Q: What does r2SCAN+rVV10 with HSE06 band edges give for a KBr(100)/CsPbF3(100) stack?
A: The VBO (KBr − CsPbF3) is -1.48 eV and the CBO (KBr − CsPbF3) is 1.28 eV.

Q: What does HSE06 give for AgCuHgGeS4 in I-4?
A: The calculated smallest direct band-gap energy E_g,dir is 1.36 eV.

Q: What does HSE06 with spin–orbit coupling give for holes in Zn2AlAsO6 in C2/c?
A: The thermopower at 900 K for a doping level of 1e+18 cm⁻³ is 841 μV/K, the thermopower at 900 K for a doping level of 1e+19 cm⁻³ is 642 μV/K, the thermopower at 900 K for a doping level of 1e+20 cm⁻³ is 444 μV/K and the thermopower at 900 K for a doping level of 1e+21 cm⁻³ is 245 μV/K.

Task: estimate the HSE06 result for Bi2O3 in R-3c.
Answer: calculated electronic band gap 3.26 eV
As measured, Bi2O3 (cubic) has a band gap of 2.9 eV (300 K, approximate).

Task: estimate the CHGNet 0.3.0 (machine-learned potential) result for wolframite-type FeWO4.
Answer: volume 11.9 Å³/atom
Measurements on FeWO4 (P2/c) find a volume of 11.31 Å³/atom (diffraction).

Task: estimate the r2SCAN result for KPt2S3 in R-3m (at 300 K).
Answer: median v_g of heat-carrying phonons along the direction of lowest κ 1.0 km s⁻¹ and median τ of heat-carrying phonons along the direction of lowest κ 18 ps

Task: estimate the r2SCAN result for epsilon-Cu3Sn in Pmmn (-1.2% biaxial strain in the (010) plane) (remark: without LO-TO splitting).
Answer: top zone-centre optical mode 229 cm^-1

Q: What does AM05 give for MnNi3Ga2 in P-3m1 (spins 120° spiral) (remark: doubtful)?
A: The energy relative to the solution from a ferromagnetic initial guess is 6.732 meV per Mn atom.